Computed values

r2SCAN+U predicts that Fe3O4F2 in No. 12 has a stiffness matrix element C46 of 27.8 GPa.
r2SCAN with HSE06 band edges predicts that a La5Si3/Si(111) Schottky junction, with interfacial F (remark: this method failed its lab check) has an n-type SBH of 0.43 eV and a p-type SBH of 0.69 eV.
DFT-r2SCAN gives Mg8Sn2Si in No. 12 a partial DOS of Sn 5s states at EF per eV and Sn atom of 0.040, a partial DOS of Sn 5p states at EF per eV and Sn atom of 0.30 and a partial DOS of Si 3p states at EF per eV and Si atom of 0.22.
DFT-PBEsol predicts that ScPdGa in P-6m2 has an enthalpy of formation of -0.84 eV per atom.
DD-RSH-CAM predicts that a Mg antisite on the Ba site (Mg_Ba) in BaMg2P2 in No. 164 (remark: further charges may be stable) has a triple donor level (3+/2+) above Ev of 0.03 eV, a triple donor level (3+/2+) below Ec of 1.95 eV, a transition level (2+/0) above Ev of 0.29 eV and a transition level (2+/0) below Ec of 1.70 eV.
r2SCAN+rVV10 with HSE06 band edges gives the TiC(100) (Fm-3m)/Ga2AsP(100) (P-4m2) [zincblende (110)] interface (remark: this method failed a lab check: a barrier's change between two metals on one substrate) an n-type SBH of 0.453 eV and a p-type SBH of 1.31 eV.
r2SCAN+U gives MgNiTi2O6 in No. 146 (300 K) a phonon frequency at which cumulative κ_lat reaches 50% of the total of 83 cm-1 and a phonon frequency at which cumulative κ_lat reaches 90% of the total of 182 cm-1.
DFT-r2SCAN predicts that the (311) surface of half-Heusler ScPtSb in F-43m (ending in half a plane of Sc over Sb, from the bulk band edges) has a surface electron affinity of 2.80 eV.
rigid-ion Morse (force field) gives ScAlO3 in No. 11 an average volume per atom of 11.6 Å3/atom. Experiment gives ScAlO3 (Pnma) a volume of 9.30 Å³/atom (293 K, diffraction).
BLYP predicts that C15 ZrV2 in No. 227 has a net magnetic moment μ of 0.00 Bohr magnetons per atom.
DFT-r2SCAN gives CaIr2O6 in No. 162 a Ca RMS displacement per axis at 298 K of 0.086 Å, an Ir RMS displacement per axis at 298 K of 0.069 Å and an O RMS displacement per axis at 298 K of 0.089 Å.
r2SCAN+rVV10 gives InP(110) (F-43m) grown on Cu3TaTe4(110) (P-43m) a separation work of 0.77 J m-2, a shortest film–substrate distance of 2.21 Å and a dipole-induced potential shift at the interface of 0.14 eV.
DFT-r2SCAN gives Fe2P3O10Cl in No. 5 an enthalpy of formation of -2.05 eV per atom.
DFT-r2SCAN gives Na3Ca2TaO6 in No. 12 a VB1–VB2 splitting of 0.00 eV.
HISS predicts that NbW3 in No. 71 has a lowest Γ-point phonon frequency excluding acoustic modes (imaginary reported as negative) of 165.2 cm-1.
DFT-PBEsol gives MgAgZn2 in No. 139 an orientation-averaged ρλ product of 11.10 10⁻¹⁶ Ω m², a basal-plane ρλ of 9.939 10⁻¹⁶ Ω m², a ρλ figure of merit for c-axis transport of 14.46 10⁻¹⁶ Ω m², a Poisson's ratio (Voigt–Reuss–Hill average) of 0.344, an aggregate compressional wave velocity VP of 4.128 km/s and a speed of sound (shear waves, polycrystal) of 2.016 km/s.
DFT-r2SCAN predicts that monoclinic Gd2W3O12 has a theoretical E_gap of 4.15 eV.
DFT-PBEsol gives RbSnTe2S in P-1 a hole effective mass mh* harmonically averaged over directions of 0.386 m_e, an isotropic shear modulus μ (Hill approximation) of 6.45 GPa, a Young's modulus (Voigt–Reuss–Hill average) of 16.96 GPa, a Poisson's ratio (Voigt–Reuss–Hill average) of 0.315 and an aggregate compressional wave velocity VP of 2.251 km/s.
r2SCAN+rVV10 gives C4H4ClN3 in No. 64 a m*h,b of 1.9 m_e, a hole mass parallel to the c-axis of 2.1 m_e and a hole effective mass along a of 50 m_e.
r2SCAN+U predicts that Ba2CeMoO6 in No. 87 has a net magnetic moment μ of 0.00 Bohr magnetons per atom.
r2SCAN+U gives Li2HgMnCl6 in R3 an abs(m_spin) on Mn (SOC) of 4.47 Bohr magnetons.
DFT-HSE06 gives RbAgMnCl5 in No. 15 a theoretical E_gap of 1.14 eV.
DFT-r2SCAN gives Ni5Ir4 in No. 139 a NN Ni–Ir separation of 2.54 Å and a first-neighbor distance r(Ni–Ni) of 2.54 Å.
r2SCAN+rVV10 gives Tl3Tb2SbSe6 in No. 12 (remark: 4f levels left out) a distance to the convex hull of 3 meV atom⁻¹, a mass per unit volume of 7.40 g/cm^3 and an E_form (SOC) of -1.166 eV per atom.